Computed values

Compound & Symmetry & System & Functional & Remark & Result & experimental value \\
\hline
amorphous Y41Si22Lu21Hf16 oxide & - & - & r²SCAN+rVV10 & a learned potential made the glass; this method failed its lab check; its conductivities tend to be low & Allen-Feldman thermal conductivity (100 K) 0.374 W/(m K); Allen-Feldman thermal conductivity (150 K) 0.502 W/(m K); Allen-Feldman thermal conductivity (200 K) 0.591 W/(m K); Allen-Feldman thermal conductivity (250 K) 0.654 W/(m K); Allen-Feldman thermal conductivity (400 K) 0.751 W/(m K); Allen-Feldman thermal conductivity (500 K) 0.781 W/(m K) & - \\
HCdOF & Pmn21 & - & G0W0+BSE & - & binding energy of the lowest direct exciton 0.644 eV; energy of the lowest bright exciton 3.724 eV; refractive index at 589 nm with excitons 1.712 & - \\
orthorhombic Ir$_{2}$Co$_{5}$NiGe$_{4}$ & Fmm2, no. 42 & - & GGA-PBEsol & - & energy of formation -0.1 eV/atom & - \\
cubic NaBC$_{4}$N$_{4}$ & Fd$\bar{3}$m, no. 227 & - & HSE06 hybrid DFT & - & computed least direct gap 8.21 eV; computed band gap with spin-orbit coupling 8.20 eV & - \\
orthorhombic IrCu$_{4}$Zn & Cmmm, no. 65 & - & r2SCAN meta-GGA & - & colour CIELAB (L*) 83; colour CIELAB (a*) -1; colour CIELAB (b*) 3; colour CIELAB (C*) 3 & - \\
trigonal SrZn$_{2}$As$_{2}$ & P$\bar{3}$m1, no. 164 & - & HSE06+SOC & - & undoped conductivity over relaxation time (a, 600 K) 0.00027 ×10¹⁸ per Ω m s; undoped conductivity over relaxation time (a, 900 K) 0.016 ×10¹⁸ per Ω m s; undoped conductivity over relaxation time (c, 600 K) 5.2e-05 ×10¹⁸ per Ω m s; undoped conductivity over relaxation time (c, 900 K) 0.0036 ×10¹⁸ per Ω m s & - \\
Ca(BF4)2 & C2/c & - & HSE06 hybrid DFT & - & computed least direct gap 10.65 eV; computed band gap with spin-orbit coupling 10.65 eV & - \\
orthorhombic CsPdRhF$_{6}$ & Imma, no. 74 & - & r²SCAN shifted to the HSE06 gap & - & refractive index at long wavelengths 1.73; electronic permittivity 3.00; refractive index at 589 nm 1.79; birefringence at long wavelengths 0.010; birefringence at 589 nm 0.020; Abbe number 14 & - \\
rhombohedral AgBi$_{2}$SbS$_{6}$ & R3, no. 146 & - & r²SCAN+rVV10 & - & band centre from the valence band top (filled shells, Sb 5s) -10.45 eV; electrons per atom (filled shells, Sb 5p) 2.5; electrons per atom (filled shells, S 3p) 4.7; band centre from the valence band top (filled shells, S 3p) -2.50 eV & - \\
hexagonal AlSb & P6$_{3}$/mmc, no. 194 & - & HSE06 hybrid DFT & - & energy of formation 0.0 eV/atom & AlSb (F-43m): formation enthalpy = -50.4 kJ/mol (298 K, tabulated standard enthalpy) \\
rhombohedral Rh$_{2}$ZnSn$_{4}$ & R$\bar{3}$m, no. 166 & - & r2SCAN meta-GGA & - & absorption of a small sphere in water (400 to 700 nm) 17 μm²/μm³; absorption of a small sphere in water (700 to 1350 nm) 5.7 μm²/μm³ & - \\
monoclinic LaPN$_{2}$ & C2/c, no. 15 & - & HSE06 hybrid DFT & - & computed least direct gap 2.58 eV; computed band gap with spin-orbit coupling 1.82 eV & - \\
monoclinic ZrZn$_{5}$ & P2/m, no. 10 & - & r2SCAN meta-GGA & - & computed band gap 0.0 eV & - \\
Z-phase TaCrN & - & - & optB88-vdW & - & volume 11 Å³/atom & - \\
rhombohedral La$_{2}$Si$_{2}$Te & R$\bar{3}$m, no. 166 & - & HSEsol+SOC & - & volume 26 Å³/atom & - \\
tetragonal AgCu$_{2}$F$_{4}$ & P$\bar{4}$2m, no. 111 & at 1 GPa & PBEsol+DMFT & - & largest lasting moment of a d shell in the paramagnet 0.001 μB; largest instantaneous moment of a d shell 0.111 μB; mass enhancement of the quasiparticles 1.000 & - \\
RbHg3Br7 & C2/m & - & r²SCAN+rVV10 & - & gap slope with pressure -175 meV/GPa; computed gap slope with log volume 2.42 eV; computed least direct gap slope with log volume 2.62 eV; hydrostatic bulk modulus 13.8 GPa & - \\
orthorhombic Pu & Fddd, no. 70 & +1.2% biaxial strain in the (010) plane & MACE-MPA-0 (machine-learned potential) & - & volume 18 Å³/atom & unstrained Pu (P21/m): volume = 20.03 Å³/atom (diffraction) \\
Li6Ir2O7 & P-1 & - & r2SCAN meta-GGA & - & energy of formation -1.6 eV/atom & - \\
rock-salt InAs & Fm-3m & neutral Fe interstitial, 32-atom cell & r2SCAN meta-GGA & - & largest shift of a host atom 0.289 Å & - \\
HfTiSn4 & I422 & - & GGA-PBEsol & - & volume 23 Å³/atom & - \\
AuAl$_{2}$(111)/monolayer GeS & - & - & r²SCAN+rVV10 & the sheet didn't stay whole & unrelaxed work of separation 1.140 J/m²; spacing 2.331 Å; work function of the contact 4.401 eV & - \\
orthorhombic Ca$_{2}$MgSb$_{2}$(100) surface & Cmc2$_{1}$, no. 36 & terminated by Ca$_{2}$MgSb$_{2}$ over Ca$_{2}$MgSb$_{2}$, from the bulk band edges & r²SCAN+rVV10 & - & surface ionization energy 4.1 eV & - \\
α-AlAsO$_{4}$ & - & point defect As$_{Al}$, in the growth that favours it most & r²SCAN with HSE06 band edges & further charges may be stable & formation energy with Fermi level in mid gap 1.21 eV & - \\
monoclinic Sr$_{2}$Rh$_{2}$As & C2/c, no. 15 & - & r2SCAN meta-GGA & - & mean Bader charge (Sr) 1.30 e; mean Bader charge (Rh) -1.00 e; mean Bader charge (As) -0.60 e & - \\
a-Si–C–H (18 at.% Si, 57 at.% C and 25 at.% H, 2.700 g/cc) & - & - & r²SCAN+rVV10 & a learned potential made the glass; the glass is under strong stress; this method failed its lab check; its conductivities tend to be low & Allen-Feldman thermal conductivity (600 K) 1.48 W/(m K) & - \\
triclinic C$_{10}$H$_{5}$BrO$_{3}$ & P$\bar{1}$, no. 2 & - & r²SCAN+rVV10 & - & mean Bader basin volume (C) 9.1 Å³; mean Bader basin volume (H) 5.8 Å³; mean Bader basin volume (O) 16.4 Å³; mean Bader basin volume (Br) 33.7 Å³ & - \\
tetragonal MgMoNi$_{14}$ & P4/mmm, no. 123 & - & r2SCAN meta-GGA & - & magnetisation 0.45 T; spin polarisation at Fermi level -77 % & - \\
orthorhombic HfSn$_{3}$O$_{8}$ & Pmn2$_{1}$, no. 31 & - & HSE06 hybrid DFT & - & computed band gap 3.2 eV & - \\
trigonal Cs$_{2}$NaCrI$_{6}$ & P$\bar{3}$m1, no. 164 & - & r²SCAN+U+rVV10 & - & electron mass (in the ab plane) 1.4 m_e & - \\
Y3CuGeS7 & P63 & Ge vacancy & HSE06 hybrid DFT & further charges may be stable & transition level above valence band (-2/-4) 1.76 eV; transition level below conduction band (-2/-4) 1.10 eV & - \\
Ag$_{3}$PS$_{4}$(100)/BP(110) heterojunction & - & - & r²SCAN+rVV10 with HSE06 band edges & - & valence offset (film less substrate) -0.69 eV; conduction offset (film less substrate) -0.34 eV & - \\